NbMoSe2Te2 (space group P-6m2) / LDA / D(E) averaged from about 0.4 eV below to about 0.4 eV above E$_F$: 0.622 states/eV per atom
witherite (BaCO$_3$) / r²SCAN / bulk modulus B$_0$: 54 GPa; vs observed: bulk modulus 48 GPa (powder, high-pressure X-ray diffraction)
Sn$_3$Pd$_4$CaBa$_2$ (space group #115) / r²SCAN / average Bader volume of Ba: 27.2 Å3 / average Bader volume of Ca: 14.4 Å3 / average Bader volume of Pd: 26.1 Å3 / average Bader volume of Sn: 26.3 Å3
Ir$_6$YGe$_4$ (space group #187) / r²SCAN / D(E$_F$) with spin-orbit interaction: 0.32 per eV per atom